## α-Ga2O3 (R-3c), electrons
r²SCAN + SOC results
Seebeck coefficient at room temperature and a carrier concentration of 1e+18 cm⁻³: -318 μV/K
Seebeck coefficient at room temperature and a carrier concentration of 1e+19 cm⁻³: -139 μV/K
Seebeck coefficient at room temperature and a carrier concentration of 1e+20 cm⁻³: -37 μV/K

## rock-salt RbCl (Fm-3m)
DFT (r2SCAN) results
a: 6.615 angstrom
experimental value: a = 6.534 Å (rocksalt)

## monoclinic SrK<sub>2</sub>I<sub>2</sub>Br<sub>2</sub> (C2/m)
r²SCAN + SOC results
spin-orbit-induced spin splitting in the valence band: 0.00 meV
valence-band spin-splitting coefficient α: 0.00 eV Å
conduction-band spin splitting: 0.00 meV
conduction-band spin-splitting constant α: 0.00 eV Å

## hexagonal ordered Zr<sub>3</sub>Ga<sub>0.5</sub>Al<sub>0.5</sub> (P-6m2)
N12 results
volume per atom: 20 Å³ per atom

## Mn2Ni (Pnma)
DFT (r2SCAN) results
net magnetic moment μ: 0.0 μ_B/atom

## stannite-type Ag<sub>2</sub>ZnSnS<sub>4</sub>(001)/tetragonal AgTcO<sub>4</sub>(001)
r²SCAN+rVV10 with HSE06 band edges results
barrier height for holes going from Ag<sub>2</sub>ZnSnS<sub>4</sub> to AgTcO<sub>4</sub>: 1.72 eV
barrier height for electrons going from AgTcO<sub>4</sub> to Ag<sub>2</sub>ZnSnS<sub>4</sub>: 0.53 eV

## tetragonal GaCoFe (001) surface (I4mm), Fe-terminated, with Co beneath and, on the other side, Ga-terminated, with Co beneath
DFT (r2SCAN) results
mean E<sub>surf</sub>: 1.80 J m⁻²
mean direction-averaged surface stress (tensile positive): 1.3 N/m

## LaCdSbO (P4/nmm)
DFT (r2SCAN) results
r2SCAN-BTE phonon thermal conductivity at room temperature, maximised over all directions: 2.74 W/(m·K)

## LaMg3Sb5Se6S6 (Cm), (010) surface
DFT (r2SCAN) results
γ<sub>surf</sub>: 0.5 J m⁻²

## tetragonal ordered Na<sub>2</sub>S<sub>0.5</sub>Se<sub>0.5</sub> (P4/mmm)
mBEEF results
computed E<sub>g</sub>: 3.3 eV

## L12 TiCo3 (Pm-3m)
DFT (r2SCAN) results
bulk modulus K: 201 GPa

## L12 Pt<sub>3</sub>Cr (Pm-3m)
r²SCAN+rVV10 results
density of states within about 0.4 eV of the Fermi energy: 1.100 states/eV per atom
degree of spin polarisation around E<sub>F</sub>: 50.04 %
maximum atom-resolved spin moment: 3.135 μ_B
experimental value: ordered moment = 2.88 μB (for Cr, polarized neutron diffraction)

## Rb2TlGaBr4 (P2/m)
r²SCAN+rVV10 results
ΔE<sub>hull</sub>: 96 meV/atom
cohesive energy E<sub>c</sub>: 2.94 eV/atom
crystal density: 4.34 g/cm^3
E<sub>form</sub> (SOC): -1.296 eV/atom

## Hf2PdSi2 (Immm)
WC results
computed E<sub>g</sub>: 0.0 eV

## cubic In<sub>2</sub>Ti<sub>6</sub>H (Fm-3m)
DFT (r2SCAN) results
PDOS(E<sub>F</sub>) of titanium 3d orbitals per eV per atom of Ti: 0.97
PDOS(E<sub>F</sub>) of indium 5s orbitals per eV per atom of In: 0.011
PDOS(E<sub>F</sub>) of indium 5p orbitals per eV per atom of In: 0.26
PDOS(E<sub>F</sub>) of hydrogen 1s orbitals per eV per atom of H: 0.004

## orthorhombic Al<sub>2</sub>CaSe<sub>4</sub> (Fddd)
hybrid DFT (HSE06) results
computed E<sub>g</sub>: 3.8 eV

## orthorhombic IrMo<sub>3</sub>Nb<sub>4</sub> (Pmmm)
hybrid DFT (HSE06) results
volume per atom: 16 Å³ per atom

## monoclinic ordered Zr<sub>0.5</sub>Ti<sub>0.5</sub>O<sub>2</sub>Br<sub>2</sub> (C2)
r²SCAN+D3(BJ) results
reciprocal of the direction-averaged inverse hole effective mass: 1.469 m0

## tetragonal CuSrSF (P4/nmm), F<sub>i</sub> center
r²SCAN with HSE06 band edges results
remark: further charges may be stable
no. of unpaired electrons for defect charge 0: 1
no. of unpaired electrons for defect charge -1: 0.00

## half-Heusler IrMnSb
DFT (r2SCAN) results
shear modulus: 45.0 GPa
Young's modulus: 122 GPa
Poisson ratio (ν): 0.35
crystal density: 10.7 g/cm^3
bulk modulus of elasticity: 138 GPa
A^U: 0.07

## ScZrAl2 (Pmma)
DFT (r2SCAN) results
net magnetic moment μ: 0.1 μ_B/atom

## monoclinic Re<sub>2</sub>PdBa<sub>4</sub>O<sub>12</sub> (C2/m)
DFT (r2SCAN) results
electron effective mass m*: 2.60 m0

## tetragonal BeCdTe<sub>2</sub> (I-42d), Cd<sub>i</sub> center, growth conditions most conducive to defect formation
r²SCAN+rVV10 with HSE06 band edges results
defect formation enthalpy with the Fermi energy at midgap: 2.86 eV

## (Ta<sub>2</sub>O<sub>5</sub>)<sub>0.481</sub>(TiO<sub>2</sub>)<sub>0.473</sub>(Al<sub>2</sub>O<sub>3</sub>)<sub>0.046</sub> glass
DFT (r2SCAN) results
remark: a learned potential made the glass
DC dielectric constant: 20.3

## orthorhombic AlTa<sub>3</sub>N (Cmcm)
DFT (r2SCAN) results
nearest-neighbour Ta–N distance: 2.15 angstrom
nearest-neighbour Ta–Al distance: 2.69 angstrom

## monoclinic Al<sub>3</sub>AsTe<sub>3</sub> (Cm)
r²SCAN+rVV10 and r²SCAN results
effective LO phonon energy ħω_LO: 33 meV

## titanite-type CaGe<sub>2</sub>O<sub>5</sub> (C2/c), Mn<sub>Ge</sub> center, reduced coordinates (0, 0.69, 0.25), position 4e
r²SCAN with HSE06 band edges results
no. of unpaired electrons for defect charge +2: 1
no. of unpaired electrons for defect charge +1: 2
no. of unpaired electrons for defect charge 0: 3
no. of unpaired electrons for defect charge -1: 4
no. of unpaired electrons for defect charge -2: 5

## Rb2PdF6 (Fm-3m), interstitial F
r²SCAN with HSE06 band edges results
zero-phonon line energy E<sub>ZPL</sub> for capture of a hole by the defect with charge -1: 2.89 eV
Franck-Condon shift d<sub>FC</sub> for capture of a hole by a center of charge -1: 0.64 eV
luminescence band maximum for radiative capture of a hole by the defect with charge -1: 2.25 eV
emission bandwidth at room temperature for hole capture by a center of charge -1: 0.45 eV

## tetragonal IrAg<sub>3</sub>O<sub>4</sub> (P4<sub>1</sub>22)
DFT (r2SCAN) results
ab-plane effective electron mass: 11 m0
electron effective mass along the c axis: 1.5 m0

## cubic PbSe(100)/cubic CdS(110)
r²SCAN+rVV10 with HSE06 band edges results
barrier height for holes going from PbSe to CdS: 1.51 eV

## tetragonal AgCa<sub>2</sub>Sb (P4/mmm)
r²SCAN+rVV10 results
reflectivity for light of wavelength 450 nm: 44 %
reflectivity for light of wavelength 550 nm: 39 %
reflectivity for light of wavelength 633 nm: 46 %
reflectivity for light of wavelength 650 nm: 49 %

## tetragonal Al<sub>5</sub>Y<sub>4</sub>Ba (P4/mmm)
DFT (r2SCAN) results
nearest-neighbour Y–Al distance: 3.07 angstrom
nearest-neighbour Ba–Al distance: 3.57 angstrom